Computed values

compound & space group & system & experimental value & theory & result \\
\hline
SbInSeTe2 & R3m & sheet, 1 layer & - & LDA & cleaving energy 0.29 J/m2 \\
Fe4CoAlSi4 & R3m & - & - & PBEsol & formation energy per atom -0.61 eV atom⁻¹ \\
FeVO4 & Cmcm & - & FeVO4 (P-1): ordered moment = 4.51 μB (for Fe, the largest of three sites, along the ellipse's major axis, at 2 K, by neutron diffraction) & HSE06 & size of the largest magnetic moment inside any iron atomic sphere 4.04 μ_B \\
Sc3Ga2Al4 & C2/m & - & - & r²SCAN & elastic constant C11 190 GPa; elastic constant C12 56.4 GPa; elastic constant C13 21.1 GPa; elastic constant C22 189 GPa; elastic constant C23 53.8 GPa; elastic constant C33 183 GPa \\
Cu2 Hf1 & I4/mmm & - & - & r²SCAN & DOS at the Fermi level (SOC included) 0.48 per eV per atom; cohesive energy Ec including the spin-orbit interaction 4.73 eV atom⁻¹ \\
Na2 O7 P2 Pd1 & C2/c & at T = 300 K & - & r²SCAN & 3rd-order/2nd-order force ratio in percent for thermal displacements with classical statistics 14; % of heat-carrying phonon scattering from 4ph processes 18; wave-like tunneling share of κL in percent 17 \\
S4 Sr2 Th1 & Pbam & - & - & r2SCAN+rVV10 shifted to the HSE06 gap & refractive index at 589 nm for light polarized along a 2.32; refractive index n along [010] at λ = 589 nm 2.32; n (E ∥ c, λ = 589 nm) 2.36 \\
P2 S7 Zn2 & C2 & - & - & r²SCAN & powder SHG coefficient 16.1 pm/V; maximum second-order NLO coefficient d for co-polarized fundamental and SH waves 24.4 pm/V; Miller's ratio 0.201 pm/V \\
Cl2 Cu1 I2 Tl2 & I4/mmm & - & - & r2SCAN+rVV10 & volume per atom 29.3 Å³/atom \\
O5 Pd1 Ra1 Sr2 & Immm & [010] axis strained uniaxially by -0.8% & - & r²SCAN & DOS near EF (about ±0.2 eV) 0.228 states/eV per atom; E_strained − E_unstrained 0.573 meV/atom; uniaxial normal stress (compression negative) -1.343 GPa \\
Ag1 Au1 Ca1 Si2 & I4̄m2 & - & - & r²SCAN & Si-site Vzz 0.87 ×10²¹ V/m² \\
Al2 Au2 La1 Mg1 & P3̄m1 & - & - & r²SCAN & spectral extent of optical hyperbolicity 0.00 eV; interband ε2 averaged over 800–2500 nm 28 \\